When a vacant Sr site in La1 Sb1 Sr1 Te1 (R3m) is calculated with r²SCAN+rVV10 with HSE06 band edges, the transition level above valence band (+2/-2) is 0.31 eV and the transition level below conduction band (+2/-2) is 0.60 eV. We ran GGA-PBEsol on D03 Fe3Ge and found that its lowest optical phonon at the zone centre (negative if imaginary) is 218.9 cm⁻¹. We ran rVV10 on Re2 S5 Te1 W1 (P3m1) (remark: without LO-TO splitting) and found that its top optical phonon is 405 cm-1. When Cu1 N4 Ti6 (Cmcm) is calculated with r²SCAN, the permittivity at 633 nm (ε1) is -3.3 and the permittivity at 633 nm (ε2) is 18. When Au2 Ba1 Mg2 Sn2 (R-3m) is calculated with r²SCAN, the plasma frequency is 4.07 eV, the rms Fermi velocity is 7.76 ×10⁵ m/s, the resistivity times mean free path is 23.8 ×10⁻¹⁶ Ω m², the lowest plasma frequency is 3.12 eV, the highest plasma frequency is 4.47 eV and the resistivity times mean free path along best axis is 19.9 ×10⁻¹⁶ Ω m². When MnPO4 (C2/c) is calculated with HSE, the sizes of the largest moments within atomic spheres (Mn) is 3.31 μB. When K1 S1 Se2 Sn1 (P-1) is calculated with GGA-PBEsol, the bulk modulus is 18 GPa. We ran r²SCAN on Ba1 Ir1 La2 (R-3m) (-0.5% equibiaxial strain in (0001)) and found that its strain normal to the (0001) plane is 0.318 %. When N1 O1 Sn1 (C2/m) is calculated with r²SCAN+rVV10, the mean Bader charge (Sn) is 1.36 e, the mean Bader charge (O) is -1.33 e and the mean Bader charge (N) is -0.03 e. We ran r²SCAN on Rb2CuRhCl6 (Fm-3m) and found that its energy above hull is 16 meV/atom, its cohesive energy is 3.26 eV/atom and its density is 3.93 g/cm³. When Au2 Ba1 Sr2 (P2_1/m) is calculated with Eliashberg theory (on r²SCAN's linear response, with PBEsol's spin-orbit correction), the Sommerfeld coefficient γ in r2SCAN, with any correction for spin-orbit coupling is 9.30 mJ/(mol K²), the superconducting temperature by anisotropic Eliashberg theory in r2SCAN, with any correction for spin-orbit coupling is 0.0 K, the electron-phonon coupling λ is 0.28, the superconducting temperature by isotropic Eliashberg theory is 0.0 K, the product of λ and the phonons' mean square energy in r2SCAN, with any correction for spin-orbit coupling is 19 meV² and the logarithmic mean energy of the phonons that couple in r2SCAN, with any correction for spin-orbit coupling is 6.8 meV. We ran GGA-PBEsol on zinc-blende ZnSe (F-43m) (uniaxial [110] strain of +0.75%) and found that its calculated smallest direct gap is 1.206 eV. As measured, unstrained ZnSe (F-43m) has a band gap of 2.58 eV (298 K). We ran r²SCAN on an isolated Hf impurity in Ga1 N4 Ti8 (I4/m) and found that its heat of solution of Hf is -0.15 eV, its heat of solution of Hf at saturation is 0.21 eV and its change of volume by one atom of Hf is 3.7 Å³. We ran AM05 on Ba2 Br3 I3 Pb1 (P-62m) (remark: doubtful: the cell and its end members may not have kept one structure) and found that its energy of mixing from BaBrI and PbBrI in the P-62m structure is 10.80 meV/atom. When amorphous Al31Ge31Ti31Si7 oxide is calculated with r²SCAN (remark: a learned potential made the glass), the static dielectric constant is 10.975. We ran r²SCAN+U on Nd2 Ni1 O4 (I4/mmm) and found that its volume is 12.9 Å³/atom. In experiments on it, the volume is 12.96 Å³/atom (diffraction). We ran r²SCAN+rVV10 on Ga1 La2 P1 (Cmcm) and found that its absorption of a small sphere in water (400 to 700 nm) is 15 μm²/μm³ and its absorption of a small sphere in water (700 to 1350 nm) is 6.6 μm²/μm³. We ran r²SCAN on Na6 O24 Sc1 Si6 Ta3 (P1) and found that its shear modulus is 63 GPa and its Young's modulus is 157 GPa. When an O self-interstitial in cubic tin(IV) oxide (Pa-3) is calculated with r²SCAN with HSE06 band edges, the zero phonon line (hole capture at charge 0) is 1.32 eV. We ran r²SCAN on La4 O11 Rh4 (Pm) and found that its electron density of states mass is 3.6 m_e, its effective density of conduction states at 300 K is 1.7e+20 per cm³, its distance to the next conduction band is 0.51 eV, its hole mass is 0.28 m_e, its hole density of states mass is 1.4 m_e and its effective density of valence states at 300 K is 4.3e+19 per cm³. We ran r²SCAN on Be2 Cl6 Ge1 (C2/c) and found that its energy of formation is -1.35 eV/atom. When SrPS4 (P-1) is calculated with r²SCAN+rVV10, the shear modulus is 9.6 GPa, the Young's modulus is 25.7 GPa, the Poisson ratio is 0.34, the density is 2.76 g/cm³, the hydrostatic bulk modulus is 26.5 GPa and the universal anisotropy index is 5.5. When Os8Ga4Sn3Ge6 (C2/c) is calculated with r²SCAN, the net moment is 0.00 μB/atom. We ran r²SCAN+U on Ca3 Fe2 O12 Si1 Zr2 (I4_1/acd) and found that its density is 4.19 g/cm³ and its energy above competing phases is -9 meV/atom. We ran r²SCAN on In1 Mg2 Rh4 Ti1 (P4/mmm) and found that its mean Bader charge (Mg) is 1.60 e, its mean Bader charge (Ti) is 1.53 e, its mean Bader charge (Rh) is -1.29 e and its mean Bader charge (In) is 0.44 e. When F-43m CdS(100) on I-42d MgGeAs2(001) is calculated with r²SCAN+rVV10, the work of separation is 2.06 J/m² and the shortest distance across is 2.37 Å. When the (10-15) surface of ZnSi2 (P63/mmc) is calculated with r²SCAN+D4, the work function is 4.28 eV. We ran r²SCAN with HSE06 band edges on Co on Ga's site in Sr5Ga6O14 (P21/c) (site 4e at 0.1 0.73 0.74) and found that its transition level above valence band (+1/0) is 1.67 eV, its transition level below conduction band (+1/0) is 3.10 eV, its transition level above valence band (0/-1) is 3.25 eV and its transition level below conduction band (0/-1) is 1.51 eV. When C2 I9 La5 (P-1) is calculated with r²SCAN+rVV10, the mean electron mass is 3.10 m_e. When Bi1 Fe1 O6 Sr2 (Fm-3m) is calculated with r²SCAN+U, the field gradient Vzz (Sr) is -0.126 ×10²¹ V/m², the field gradient's asymmetry (Sr) is 0.00, the quadrupole coupling size (Sr) is 0.926 MHz, the highest NQR line (Sr) is 0.154 MHz, the field gradient Vzz (Fe) is 0.073 ×10²¹ V/m² and the field gradient's asymmetry (Fe) is 0.00. We ran r²SCAN on Ba3 Bi2 O9 W1 (P-3c1) and found that its electrons per atom (filled shells, W 5d) is 3.0, its band centre from the valence band top (filled shells, W 5d) is -5.15 eV, its electrons per atom (filled shells, O 2p) is 5.1 and its band centre from the valence band top (filled shells, O 2p) is -3.10 eV. We ran r²SCAN on Cu1 F6 K1 (R-3m) and found that its r2SCAN gap without the coupling is 1.06 eV.